Calculated properties

YbV2O6 in C2/m was studied in r2SCAN+U, where its density of states at the Fermi energy equals 0.42 per eV per atom.

Within HSE06 hybrid DFT, the (100) surface of AgIBr2 in C2/m (11.0 Å film) is found to have a calculated E_gap of 1.56 eV.

C7H6AuCl3N2 in #9 was studied in r2SCAN+rVV10, where its number of electrons in occupied 5d states per Au atom equals 9.0, its centroid of the occupied Au 5d PDOS (E_VBM = 0) equals -3.72 eV, its number of electrons in occupied 2p states per C atom equals 2.7, its centroid of the occupied C 2p PDOS (E_VBM = 0) equals -4.39 eV, its number of electrons in occupied 2p states per N atom equals 3.7 and its centroid of the occupied N 2p PDOS (E_VBM = 0) equals -4.68 eV.

CaLaMgO6Ta in #7 was studied in a hybrid's calculation of manganese's light (HSE06 ΔSCF on r2SCAN+U's structure, scaled to measurement), where its Mn²⁺ photoluminescence (PL) energy equals 1.553 eV.

Within r2SCAN meta-GGA, Ge3Sc in #63 is found to have a volume of 18.5 Å^3/atom.

Within a hybrid's calculation of manganese's light (HSE06 ΔSCF on r2SCAN+U's structure, scaled to measurement), TlCa2Cl5 in Cmcm is found to have a Mn²⁺ photoluminescence (PL) energy of 1.938 eV.

Within the study of adsorption in the RPA (on RPBE's orbitals and structures), the (001) surface of Ho4Ni3Zn in #25 is found to have a RPA energy of CO bound to a single surface atom minus that at its lowest-energy other site of 0.23 eV.

EuKPS4 in #62 was studied in r2SCAN+rVV10, where its europium site moment equals 6.83 Bohr magnetons.

Within HSE06, as a correction to r2SCAN+rVV10, the (11-4) surface of B2O6PbZn in #13 (remark: about 0.4 eV less on a face of like energy) is found to have a surface ionisation energy calculated with HSE06 of 8.37 eV and an E_vac − E_CBM (HSE06, most stable face) of 5.68 eV.

Sc2TeS in P63/mmc (spin-orbit: if heavy) was studied in the Boltzmann equation for a metal (on r2SCAN's electron-phonon coupling, with PBEsol's spin-orbit correction), where its phonon contribution to the electrical resistivity at 300 K at the r2SCAN level, with any spin-orbit coupling (SOC) correction included equals 40.50 uOhm cm, its e-ph-limited resistivity at 300 K, minimised over current direction equals 32.53 uOhm cm, its resistivity anisotropy ρ_max/ρ_min equals 2.44, its electron mean free path λ at 300 K (r2SCAN, with any SOC correction) equals 12.3 nm, its r2SCAN Drude scattering time τ of electrons at 300 K, including any SOC correction equals 27.7 fs and its electrical resistivity of a square nanowire 8 nm wide at 300 K (r2SCAN, with any SOC correction) equals 68.1 uOhm cm.

Within r2SCAN meta-GGA, BaN8Si6 in #44 is found to have a first-neighbor distance r(Si–N) of 1.67 angstrom and a first-neighbor distance r(Ba–N) of 2.79 angstrom.

Within r2SCAN meta-GGA, Ge2LaNi2 in #139 is found to have a volume of 17.3 Å^3/atom.

Within r2SCAN+U, Br6CeIn2K in #146 is found to have a magnetic moment per atom of 0.10 μB/atom.

Within r2SCAN meta-GGA, Cd_Ga-V_Ga in cubic gallium(III) phosphide (remark: Cd_Ga–v_Ga can rearrange into a lower defect) is found to have an E(d = 5.45 Å) − E(nearest pair) for q = -4 (lowest found) of -0.25 eV.

Bi2Pd in #139 was studied in r2SCAN+rVV10, where its N(EF) with SOC equals 0.48 per eV per atom.

Pd3Te8 in R-3 was studied in r2SCAN+rVV10, where its bulk elastic modulus equals 71 GPa.

erbium dititanate (Er2Ti2O7) in #227 was studied in r2SCAN meta-GGA, where its principal component of the electric field gradient at the titanium site equals 4.92 ×10²¹ V/m², its EFG asymmetry parameter η at the Ti site equals 0.00, its Ti NQCC (absolute value) equals 29.4 MHz and its highest nuclear quadrupole resonance frequency of titanium equals 6.29 MHz.

Within HSE06 hybrid DFT, Ag2Br8CeSr in #2 is found to have a calculated E_gap of 1.52 eV.

Within r2SCAN meta-GGA, Pd6Zn5Zr in #65 is found to have a ħω_p of 4.24 eV, a vF,rms of 6.09 ×10⁵ m/s, a figure of merit ρ0λ of 17.4 ×10⁻¹⁶ Ω m², a smallest principal plasma frequency of 2.72 eV, a largest principal plasma frequency of 5.49 eV and a resistivity scaling figure of merit ρλ for the best axis of 10.6 ×10⁻¹⁶ Ω m².

Fe4PtRh in #65 was studied in r2SCAN meta-GGA, where its formation energy equals -0.21 eV atom⁻¹.

Within r2SCAN meta-GGA, N4SiTi3 in #221 (remark: metallic, and in good metals electrons carry most of the heat) is found to have a B/G of 1.97, a longitudinal sound velocity of 9.12 km/s, a transverse sound velocity of 5.02 km/s, an average sound velocity of 5.59 km/s, a Debye temperature θD of 788 K and a theoretical minimum κL of 2.4 W/mK.

Within r2SCAN+rVV10 shifted to the HSE06 gap, AgCl6TcTl in #163 is found to have a n⊥c (λ = 589 nm) of 2.34 and a nc(589 nm) of 2.24.

As2NiSrW in #119 was studied in r2SCAN meta-GGA, where its formation energy equals -0.50 eV atom⁻¹.

dolomite CaMg(CO3)2 in R-3 was studied in r2SCAN meta-GGA, where its formation energy equals -2.33 eV atom⁻¹. As measured, it has a formation enthalpy of -2325.2 kJ/mol (dolomite, 298 K).